DFT-HSE06 predicts that Ga₂(BO₃)F₃ (#18) has a calculated band gap Eg of 6.1 eV. r2SCAN+D3(BJ) predicts that NaAgBr2 (P4/mmm) has a direction-averaged hole mass mh (harmonic mean) of 0.622 m₀ and a ΔE_mix vs. Fm3̄m AgBr and Fm3̄m NaBr of 4.649 meV/atom. DFT-HSE06 gives SrCaPt (#62) a magnetic moment per atom of 0.0 μB/atom. DFT-PBEsol predicts that CaRu2As2 (I4/mmm) has an electronic DOS in a window of about ±0.2 eV centered on the Fermi energy of 0.302 states/eV per atom, an arithmetic mean of the Voigt and Reuss shear moduli of 62.18 GPa, a VRH Young's modulus of 158.1 GPa, a C11 of 236.8 GPa, a C12 of 94.44 GPa and a C13 of 65.27 GPa. r2SCAN+rVV10 predicts that ScH₂(BH₄) (#50) has a magnetic moment per atom of 0.0 μB/atom. DD-RSH-CAM predicts that Cs₂Ba₂Mg₃(CO₃)₆ (#148) has a calculated DD-RSH-CAM band gap of 8.15 eV. DFT-PBEsol predicts that TaAg3 (Pm-3m) has a lowest ω_opt(Γ) (< 0 if imaginary) of 73.62 cm^-1. DFT-PBE predicts that RhAsO (#31) has a calculated band gap Eg of 0.7 eV. DFT-r2SCAN gives Mn2Al3 (P4132) a highest magnetic moment on any atom of 2.67 μB, a saturation magnetic polarisation Js of 0.00 T, a magnitude of the spin polarisation P at the Fermi energy of 0.0 % and an energy advantage of parallel spin alignment over the best alternative arrangement of -131 meV per magnetic atom. DFT-r2SCAN gives PbCd₄HfO₈ (#10) a bulk modulus B0 of 146 GPa. DFT-PBEsol predicts that zinc-blende CdS (F-43m) has a volume per atom of 25 Å^3/atom. Experiment gives it a volume of 24.81 Å³/atom (diffraction). r2SCAN, of the electrons alone, at long wavelengths predicts that NbO₂(ClO₂) (#5) has a Δn of 0.216 and an index of refraction (n) of 2.134. PBE, from the optical spectrum gives Lu₂BC₂ (#139) (wavelength: 633, thickness: 10) a Drude plasma frequency of 4.06 eV. DFT (LDA) gives Sb substituting for Bi (site 1 of 3) in nevskite (BiSe) (site fraction 1/18) (remark: doubtful: it includes the strain energy of another functional's geometry) a substitution energy E_sub of 0.0 eV. DFT-PBEsol gives Ta₃Al₅ (#123) (remark: without LO-TO splitting) a highest Γ-point phonon frequency of 325 cm^-1. DFT (LDA) predicts that Heusler YAu₂In has a volume per atom of 20 Å^3/atom. Experimentally, YAu2In (Fm-3m) has a volume of 20.58 Å³/atom (diffraction). DFT-r2SCAN gives AuSn₂ (#225) a density ρ of 9.49 g/cm^3, an atomization energy per atom of 3.34 eV atom⁻¹ and a density of states at the Fermi energy of 0.519 per eV per atom. In experiments on AuSn2 (ε, orthorhombic, Pbca), the density is 10.07 g/cm³. DFT-PBEsol predicts that CuAgAl₂S₄ (#82) has an εs of 9. DFT-PBEsol predicts that TaRuRhAl (#99) has a lowest ω_opt(Γ) (< 0 if imaginary) of 128.1 cm^-1. r2SCAN+U predicts that MnZrF₆ (#194) has a formation energy per atom of -3.6 eV atom⁻¹. a calculation of effective masses (r2SCAN on HSE06+D3's structure, without spin-orbit coupling) gives GaSeBr (Pca21) a smallest principal effective mass of holes of 0.95 m₀, a hole effective mass in the heaviest direction of 3.20 m₀, an energy separation between the highest and second-highest valence bands at the VBM k-point of 0.03 eV, a minimum energy separation to the next conduction band for states near the CBM of 0.35 eV and a minimum splitting between the top two valence bands near the VBM of 0.00 eV. DFT-r2SCAN gives Ca₂HgGe (#225) a density ρ of 5.82 g/cm^3, a signed distance to the hull of all other phases (positive above) of 9 meV/atom, an atomization energy per atom of 2.80 eV atom⁻¹ and a density of states at the Fermi energy of 0.038 per eV per atom. rev-vdW-DF2 gives a two-dimensional crystal of Ge₂NI (#31) (2-layer slab) a cleaving energy of 0.3 J m⁻². DFT-PBEsol predicts that GaAlAs₂ (#156) (constrained to the GaAlP₂ lattice) has a calculated lowest direct bandgap of 1.222 eV.